First-principles data

We ran r2SCAN+SOC on V2Ta2Si4As3P (space group #107) and found that its mean atomic volume is 14.9 Å3/atom.

When AlSrGeF (space group #129) is calculated with r²SCAN (remark: may be too low, without LO-TO splitting), the frequency of the highest phonon mode is 367 cm-1.

When CaNaP (space group #129) is calculated with PBEsol, the calculated E_g is 1.39 eV.

We ran r2SCAN+rVV10 on amorphous Si68Al18P14 oxide (remark: a learned potential made the glass; this method failed its lab check; its conductivities tend to be low) and found that its κ_AF(100 K) is 0.444 W m-1 K-1, its κ_AF(150 K) is 0.611 W m-1 K-1, its κ_AF(200 K) is 0.728 W m-1 K-1, its κ_AF(250 K) is 0.812 W m-1 K-1, its κ_AF(400 K) is 0.966 W m-1 K-1 and its κ_AF(500 K) is 1.02 W m-1 K-1.

When Y4SrRaO8 (space group #26) is calculated with r²SCAN, the E_above_hull is 12 meV/atom, the E_coh is 6.59 eV atom⁻¹, the calculated density is 6.14 g/cm³ and the DFT+SOC formation energy is -3.558 eV atom⁻¹.

We ran r²SCAN on La2CaO4 (space group #62) and found that its formation energy is -3.42 eV atom⁻¹.

We ran HSE06 on strontium nickel tungstate (Sr2NiWO6) (space group #12) and found that its calculated E_g^dir is 4.44 eV and its calculated band-gap energy (incl. SOC) is 4.38 eV. In experiments on Sr2NiWO6 (I4/m), the optical gap is 3.17 eV (from a Tauc plot for direct transitions, at room temperature, by diffuse reflectance, on a powder) and the band gap is 3.3 eV (powder, UV-vis diffuse reflectance).

When a zinc selenide (110) [F-43m]/aluminum phosphide (110) [F-43m] heterostructure is calculated with r2SCAN+rVV10 with HSE06 band edges, the valence band offset E_v(ZnSe) − E_v(AlP) is 0.03 eV.

When ordered Mg0.125Zn0.875Se (space group #216) is calculated with r²SCAN, the hole Fröhlich mass is 0.70 mₑ and the Frohlich mass (electron) is 0.13 mₑ.

When Pd6Y2B (space group #166) is calculated with r²SCAN, the stiffness matrix element C11 is 222 GPa, the stiffness matrix element C12 is 115 GPa, the stiffness matrix element C13 is 111 GPa, the stiffness matrix element C33 is 202 GPa, the stiffness matrix element C44 is 29.2 GPa and the stiffness matrix element C14 is -7.9 GPa.

When CoAuSn4 (space group P4/mmm) is calculated with PBEsol, the mean atomic volume is 21.8 Å3/atom.

When electrons in Zn2TeSe (space group P3m1) is calculated with r2SCAN + spin-orbit coupling, the thermoelectric power at 900 K and a carrier density of 1e+18 cm⁻³ is -382 μV K⁻¹, the thermoelectric power at 900 K and a carrier density of 1e+19 cm⁻³ is -205 μV K⁻¹ and the thermoelectric power at 900 K and a carrier density of 1e+20 cm⁻³ is -74 μV K⁻¹.

We ran r2SCAN + spin-orbit coupling on electrons in LaAs2P (space group Pm) (remark: The undoped crystal's own electrons and holes change the coefficient by 10 μV/K or more up to 10¹⁹ per cm³ at 300 K, up to 10²⁰ at 600 K and up to 10²⁰ at 900 K, and the second set's often at heavier doping and lower temperature too. Those values hang on the overlap, and on giving electrons and holes the same relaxation time. r2SCAN can close a real gap. HSE06 gives these bands no gap) and found that its thermoelectric power at 300 K and a carrier density of 1e+18 cm⁻³ is -23 μV K⁻¹, its thermoelectric power at 300 K and a carrier density of 1e+19 cm⁻³ is -84 μV K⁻¹ and its thermoelectric power at 300 K and a carrier density of 1e+20 cm⁻³ is -47 μV K⁻¹.

When the Sn(Zn)–Ag(Zn) pair in wurtzite zinc oxide (space group #186) is calculated with HSE06 (remark: at or just beyond a band edge in HSE06), the (+/0) level relative to the valence band maximum is 2.71 eV and the donor ionization energy (+/0) is -0.18 eV.

We ran r²SCAN on Ca2SO6H2 (space group #15) and found that its mean net atomic charge of Ca from Bader analysis is 1.65 e, its mean net atomic charge of H from Bader analysis is 0.58 e, its mean net atomic charge of S from Bader analysis is 4.09 e and its mean net atomic charge of O from Bader analysis is -1.43 e.

We ran r2SCAN+rVV10 on Ba6Te5Se (space group #12) and found that its stiffness matrix element C44 is 28.0 GPa, its stiffness matrix element C55 is 28.1 GPa, its stiffness matrix element C66 is 20.2 GPa, its stiffness matrix element C15 is -11.1 GPa, its stiffness matrix element C25 is 11.0 GPa and its stiffness matrix element C35 is 0.0 GPa.